First-principles data

In3NSb2 in Cm was studied in PBEsol (remark: doubtful: the cells may differ in a second way, such as a distortion that only some of them made, so their differences needn't come from the stated change), where its N(E) within ~0.2 eV of E_F equals 0.376 states/eV per atom.

Y2Zn5Si in No. 63 was studied in r2SCAN (remark: metallic, and in good metals electrons carry most of the heat), where its Pugh ratio (K/G) equals 1.51, its P-wave velocity V_P equals 5.25 km/s, its transverse acoustic velocity equals 3.11 km/s, its Debye-averaged speed of sound equals 3.45 km/s, its θ_D equals 391 K and its amorphous limit of the lattice thermal conductivity equals 0.93 W/m-K.

Interstitial O in SnGe3O8 in Immm was studied in HSE06, where its emission FWHM at 300 K for electron capture in charge state +1 equals 0.79 eV.

Within r²SCAN with spin–orbit coupling, CaHBr2 in C2/m is found to have a spin splitting of the valence band of 0.00 meV, a VB spin-splitting coefficient α of 0.00 eV Å, a magnitude of the conduction-band spin splitting of 0.00 meV and a SOC-induced spin-splitting parameter α (conduction band) of 0.00 eV Å.

Within r2SCAN, MnSc2Se2S2 in No. 8 (at 600 K) is found to have a lattice thermal conductivity κ_L of an individual 100 nm crystallite along the a axis of 0.87 W/m-K, a b-axis κ_ph within one 100 nm crystallite of 1.7 W/m-K and a lattice contribution to the thermal conductivity along c within one grain of size 100 nm of 1.0 W/m-K.

Within r²SCAN+SOC, CaCu4Sb2 in No. 166 is found to have a volume per atom of 18.3 Å^3/atom.

Na2TaNbSe4 in No. 187 was studied in r2SCAN, where its Bader volume averaged over Na sites equals 9.1 Å³, its Bader volume averaged over Ta sites equals 15.2 Å³, its Bader volume averaged over Nb sites equals 15.0 Å³ and its Bader volume averaged over Se sites equals 28.5 Å³.

Within PBEsol, Hf6Zn4InPb in I4/mmm (+3% biaxial strain in the (001) plane) (remark: doubtful) is found to have an elastic strain energy of 12.39 meV/atom.

BaCaMg2In2 in No. 164 was studied in r2SCAN, where its abs. cross section per particle volume (small sphere in water, 400–700 nm) equals 19 μm²/μm³ and its abs. cross section per particle volume (small sphere in water, 700–1350 nm) equals 6.9 μm²/μm³.

Within rMS-RPBEl, TiCo4Ge3 in No. 139 (remark: doubtful: it includes the strain energy of another functional's geometry) is found to have an E_f of -0.35 eV/atom.

a Ga0.8125Al0.1875N/Ga0.25Al0.75N heterostructure, coherently strained to (10−10)-oriented Ga0.8125Al0.1875N was studied in HSE06 with spin–orbit coupling (remark: this method failed a lab check: barrier for holes), where its ΔE_v (Ga0.8125Al0.1875N relative to Ga0.25Al0.75N) equals 0.429 eV.

Within r²SCAN+rVV10, Y6SnTe5 in No. 12 is found to have an electric field gradient V_zz at Sn of -0.19 ×10²¹ V/m² and a Sn quadrupolar asymmetry parameter η_Q of 0.50.

Within r²SCAN with spin–orbit coupling, Na3VSe4 in No. 215 is found to have a valence-band split-off energy of 0.17 eV, a spin splitting of the valence band of 0.00 meV and a magnitude of the conduction-band spin splitting of 0.00 meV.

Within r2SCAN, MnRhZnGa in F-43m is found to have an ε_1 at 633 nm of 0.62 and a dielectric loss factor ε″ at 633 nm wavelength of 12.

The (0001) face of 2H-tungsten disulfide (terminated by S over W, from the bulk band edges) was studied in r²SCAN+rVV10, where its surface ionization potential equals 5.29 eV. When WS2 (R3m) is measured, the surface ionisation energy is 5.74 eV (film, 1 layer).

Within r²SCAN+U, Rb2TiF5 in No. 71 is found to have an electron effective mass of 15.00 m₀.